DFT results

r2SCAN+rVV10 predicts that a film of Pnma Ru4Si3 (010) on Fm-3m Cu (100), lattice match 4 has an ideal work of separation (W_sep) of 3.64 J/m2, a shortest interatomic distance across the interface of 2.41 Å and a contact potential difference V_CPD of 0.236 eV.
DFT-HSE06 predicts that substitutional Pb on the Bi site in AgBi2Se3Cl in P21/m, #11 (2e (0.19, 0.25, 0.93)) has a (0/−) acceptor level above the valence band of 0.00 eV and a (0/−) acceptor level below the conduction band of 1.10 eV.
DFT-r2SCAN predicts that Ba2Y2O5(100) in C2/m, #12 (terminated by O over Ba, from the bulk band edges) has an E_vac − E_CBM of 0.18 eV.
r2SCAN+rVV10 gives Al-terminated 312 MAX-type Ti3AlC2 (0001) covered by Ag (001) a separation work of 2.25 J/m2, a work of adhesion (lesser of the work of separation and twice the metal surface energy) of 2.25 J/m2, an angle of contact of 42.5 deg and an interface spacing of 2.01 Å.
r2SCAN+rVV10 predicts that MgHg2Te3 in Cc (at 300 K) has a median heat-carrier MFP of 19 nm, a thermal-conductivity-weighted median phonon group velocity of 1.2 km/s and a median lifetime of heat-carrying phonons of 14 ps.
DFT-r2SCAN predicts that ZrGe5Ta2C2 in I4/mmm, #139 has a density of states within about 0.4 eV of the Fermi energy of 0.676 states/eV per atom and a highest zone-center phonon frequency of the computed cell of 963.8 cm-1.
PBEsol+SOC gives V3CrRu4 in Im-3m, #229 (remark: doubtful: the cell and its end members may not have kept one structure) an enthalpy of mixing ΔH_mix from the Pm-3m end members VRu and CrRu of -25.06 meV/atom.
SevenNet-l3i5 (machine-learned potential) predicts that Zr2Se in P-3m1, #164 has a V/N of 22.2 Å^3/atom. Experiment gives Zr2Se (Pnnm) a volume of 19.98 Å³/atom (diffraction).
DFT-r2SCAN predicts that Ruddlesden–Popper Nd2Ti2O5S2 has a K0 of 136 GPa.
r2SCAN+rVV10 predicts that Tl2ReBr2F4 in C2/m, #12 has an effective mass of electrons of 7.30 m_0.
r2SCAN with HSE06 band edges gives a H interstitial in Cu2HfTe3 in C2/m, #12 a zero-phonon line for electron capture in charge state 0 of 0.39 eV, a Franck–Condon shift for electron capture at charge 0 of 0.18 eV, an average phonon energy ⟨ħω⟩ for electron trapping at a defect of charge 0 of 82 meV and a classical barrier for electron capture by multiphonon emission at a center of charge 0 of 0.06 eV.
r2SCAN+U and HSE06 predicts that Ba3Nb2VO9 in P-3m1, #164 has an ε∞ of 6.15, a vibrational part of the static dielectric constant of 20.7, a refr. index of 2.48, a Δn of 0.003, a reflectance R (hν < Eg) of 0.181 and an electronic polarizability of 30.9 Å³ per formula unit.
r2SCAN+rVV10 gives CsCd2InBr8 in P-1, #2 a principal component of the electric field gradient at the indium site of 8.59 ×10²¹ V/m², an EFG asymmetry (In) of 0.52, an In quadrupolar coupling constant CQ (absolute value) of 160 MHz and a highest zero-field quadrupole resonance frequency of the In nuclei of 26.1 MHz.
r2SCAN+rVV10 gives a film of P6/mmm ThNi2 (10-11) on Pnnm InS (100) (remark: this method failed a lab check: work of separation) an ideal work of separation (W_sep) of 1.87 J/m2.
r2SCAN + SOC gives mobile electrons in thallous fluoride in Pbcm, #57 a Seebeck coefficient S at T = 300 K and doping concentration 1e+18 cm⁻³ of -496 μV/K, a Seebeck coefficient S at T = 300 K and doping concentration 1e+19 cm⁻³ of -300 μV/K, a Seebeck coefficient S at T = 300 K and doping concentration 1e+20 cm⁻³ of -127 μV/K and a Seebeck coefficient S at T = 300 K and doping concentration 1e+21 cm⁻³ of -30 μV/K.
DFT-r2SCAN predicts that Cu2ZnSnSeS3(11-1) in P1, #1 (terminated by Se over CuZn and, on the other side, terminated by SnS2 over Cu) has an average surface energy of 0.54 J/m2 and a mean tensile surface stress averaged over in-plane directions of 0.5 N/m.